First-principles data

[HSE06+D3] In4Ga2Se5S [P3m1, no. 156]: a-axis length = 3.901 Å, mass per unit volume = 5.130 g/cc, nearest-neighbor distance averaged over all atoms = 2.559 Å, shortest S–neighbor distance in the first coordination shell = 2.520 Å, maximum first-shell bond length around sulfur = 2.520 Å
[DFT-r2SCAN] InGaAl2O6 [R3m]: a-axis length = 3.156 Å, unit-cell edge length c = 35.80 Å, mass per unit volume = 5.395 g/cc, nearest-neighbor distance averaged over all atoms = 1.929 Å
[r2SCAN+rVV10] TiBr4 [Pa-3, no. 205]: a-axis length = 11.079 Å [lab value: a = 11.27 Å (D1_1 (SnI4 type), diffraction)]
[DFT-r2SCAN] BaMgAu2Ga [I-4m2], In substituting for Au, 1 in 10: a-axis length = 4.514 Å, unit-cell edge length c = 11.95 Å, ⟨d⟩ from the doped site to its 5 NNs = 2.855 Å, relative variation of the volume per atom = 1.448 %
[r2SCAN+D3] RbInS2 [C2/c, no. 15]: a-axis length = 11.088 Å, b-axis lattice constant = 11.088 Å, unit-cell edge length c = 15.597 Å, unit cell parameter beta = 100.27 ° [lab value: a = 11.065, b = 11.064, c = 15.58 Å (single crystal, 153 K, single-crystal X-ray diffraction, on the paper's own axes)]
[DFT-r2SCAN] AuAl [P4/nmm, no. 129]: a-axis length = 3.566 Å, unit-cell edge length c = 5.261 Å, mass per unit volume = 11.12 g/cc, nearest-neighbor distance averaged over all atoms = 2.567 Å [lab value: AuAl (distorted MnP (B31) type, P21/m): density = 11 g/cm³ (X-ray density, Guinier X-ray diffraction)]
[DFT-r2SCAN] IrCu6 [R-3m, no. 166]: a-axis length = 4.080 Å, unit-cell edge length c = 17.51 Å, mass per unit volume = 11.32 g/cc, nearest-neighbor distance averaged over all atoms = 2.433 Å, shortest Ir–neighbor distance in the first coordination shell = 2.515 Å, maximum first-shell bond length around iridium = 2.858 Å
[DFT-r2SCAN] YAlO3 [Imma, no. 74], [100] axis strained uniaxially by -3%: a-axis length = 5.047 Å, b-axis lattice constant = 7.480 Å, unit-cell edge length c = 5.267 Å, mass per unit volume = 5.474 g/cc, nearest-neighbor distance averaged over all atoms = 1.947 Å, shortest Y–neighbor distance in the first coordination shell = 2.235 Å [lab value: YAlO3 (orthorhombic, Pnma): density = 5.35 g/cm³ (single crystal, undoped)]
[DFT-PBEsol] BaPd2Sn2 [P-1, no. 2]: a-axis length = 4.710 Å, b-axis lattice constant = 4.903 Å, unit-cell edge length c = 6.057 Å, mass per unit volume = 7.969 g/cc, nearest-neighbor distance averaged over all atoms = 2.788 Å, mean Ba–neighbor distance (18 nearest neighbors) = 3.680 Å
[DFT-r2SCAN] cubic double perovskite Sr2ZnWO6: a-axis length = 7.963 Å, mass per unit volume = 6.846 g/cc, nearest-neighbor distance averaged over all atoms = 2.112 Å [lab value: a = 7.956 Å (diffraction)]
[DFT-HSE06] chalcopyrite MgSiAs2: a-axis length = 5.910 Å, unit-cell edge length c = 10.68 Å, mass per unit volume = 3.599 g/cc, nearest-neighbor distance averaged over all atoms = 2.421 Å [lab value: a = 5.908, c = 10.6 Å]
[r2SCAN+D3(BJ)] 1T-NbTe2, [11-20] axis strained uniaxially by -2.4%: a-axis length = 3.680 Å, unit-cell edge length c = 6.915 Å, mass per unit volume = 7.235 g/cc, nearest-neighbor distance averaged over all atoms = 2.786 Å, shortest Nb–neighbor distance in the first coordination shell = 2.786 Å, maximum first-shell bond length around niobium = 2.800 Å [lab value: NbTe2 (P-3m1): a = 3.66 Å (nanostructure); unstrained NbTe2 (monoclinic, distorted octahedral, C2/m): density = 7.37 g/cm³]
[DFT-PBEsol] Y3Ni2MnAl3 [P-62m, no. 189]: a-axis length = 6.917 Å, unit-cell edge length c = 3.916 Å, mass per unit volume = 5.321 g/cc, nearest-neighbor distance averaged over all atoms = 2.692 Å, shortest Mn–neighbor distance in the first coordination shell = 2.581 Å, maximum first-shell bond length around manganese = 2.896 Å
[DFT-r2SCAN] chalcopyrite CuGaSe2, (110) plane strained biaxially by +0.75%: a-axis length = 5.614 Å, unit-cell edge length c = 11.18 Å, mass per unit volume = 5.489 g/cc, nearest-neighbor distance averaged over all atoms = 2.419 Å, shortest Se–neighbor distance in the first coordination shell = 2.413 Å, maximum first-shell bond length around selenium = 2.442 Å [lab value: unstrained CuGaSe2 (chalcopyrite, I-42d): a = 5.61, c = 11 Å (298 K), density = 5.56 g/cm³]
[DFT-r2SCAN] Ir3Pt2Al5 [P4/mmm, no. 123], (001) plane strained biaxially by +1%: a-axis length = 2.959 Å, unit-cell edge length c = 15.89 Å, mass per unit volume = 13.16 g/cc, nearest-neighbor distance averaged over all atoms = 2.620 Å, shortest Pt–neighbor distance in the first coordination shell = 2.658 Å, maximum first-shell bond length around platinum = 3.319 Å
[DFT-r2SCAN] NbPd3 [Pmmn, no. 59]: a-axis length = 4.574 Å, b-axis lattice constant = 5.499 Å, unit-cell edge length c = 4.875 Å, mass per unit volume = 11.16 g/cc, nearest-neighbor distance averaged over all atoms = 2.749 Å, mean Pd–neighbor distance (12 nearest neighbors) = 2.790 Å
[DFT-HSE06] HfGeSi2O8 [Cmm2]: a-axis length = 6.111 Å, b-axis lattice constant = 6.323 Å, unit-cell edge length c = 5.771 Å, mass per unit volume = 6.483 g/cc, nearest-neighbor distance averaged over all atoms = 1.813 Å, shortest interatomic distance = 1.756 Å
[DFT-PBEsol] ordered MnS0.25Se0.5Te0.25 [Pmm2, no. 25], at a pressure of 2 GPa: a-axis length = 4.008 Å, b-axis lattice constant = 8.140 Å, unit-cell edge length c = 5.716 Å, mass per unit volume = 4.785 g/cc, nearest-neighbor distance averaged over all atoms = 2.421 Å, average of the 4 shortest interatomic distances from the Mn site = 2.481 Å
[DFT-r2SCAN] Cr3C2 [P4/mbm, no. 127], (110) plane strained biaxially by +1.5%: a-axis length = 5.215 Å, unit-cell edge length c = 3.143 Å, mass per unit volume = 6.996 g/cc, nearest-neighbor distance averaged over all atoms = 1.943 Å, shortest Cr–neighbor distance in the first coordination shell = 2.103 Å, maximum first-shell bond length around chromium = 2.230 Å [lab value: unstrained Cr3C2 (orthorhombic, Pnma): density = 6.68 g/cm³ (theoretical density)]
[DFT-HSE06] InGa2AlSe6 [C2/c]: a-axis length = 12.64 Å, b-axis lattice constant = 11.58 Å, unit-cell edge length c = 6.686 Å, mass per unit volume = 5.250 g/cc, nearest-neighbor distance averaged over all atoms = 2.451 Å, lattice parameter β (conventional cell) = 102.6 °
[PBE+D3] RhGa3 [P42/mnm, no. 136]: a-axis length = 6.498 Å, unit-cell edge length c = 6.536 Å [lab value: a = 6.481, c = 6.527 Å (powder XRD)]
[DFT-r2SCAN] InAu2Sb [Pm, no. 6], [010] axis strained uniaxially by +1.5%: a-axis length = 4.102 Å, b-axis lattice constant = 3.987 Å, unit-cell edge length c = 5.575 Å, mass per unit volume = 11.79 g/cc, nearest-neighbor distance averaged over all atoms = 2.803 Å, shortest Sb–neighbor distance in the first coordination shell = 2.810 Å